Formula; Space group; System; Method; Mean atomic volume [A^3/atom]; observed
Ag5Au; Pmmm; -; EAM (force field); 16.9; -
orthorhombic MnFeNiGa; Imm2; -; r2SCAN+rVV10; 11.6; -
orthorhombic TaFe₅Pt₆; Cmmm; -; r2SCAN; 14.2; -
TiNi6Ga; P4/mmm; -; MACE-MPA-0 (machine-learned potential); 11.6; -
hexagonal ZrAgSi; P6̄m2; -; LDA; 16.8; -
hexagonal NaGeSb; P6₃mc; -; HISS; 27.9; -
triclinic C₈H₉NSe; P1̄; -; rVV10; 10.3; -
AuCu3-type PuPd₃; -; -; r2SCAN; 17.7; volume 17.29 Å³/atom (diffraction)
BaSr2CoSi2O8; P-3m1; -; r2SCAN; 13.2; -
tetragonal BeO (beryllium oxide); P4₂/mnm; (100) biaxial strain, ε = +3%; SCAN; 7.4; unstrained BeO (P42/mnm): volume 6.97 Å³/atom (diffraction)
La6Sb2PSe3; C2/m; -; r2SCAN+rVV10; 30.3; -
W3B2; P4/mbm; -; LDA; 11.2; -